compound & method & volume [Å³ per atom] & lab value \\
\hline
chalcopyrite copper iron sulfide & optB86b-vdW & 18 & volume = 18.22 Å³/atom (diffraction) \\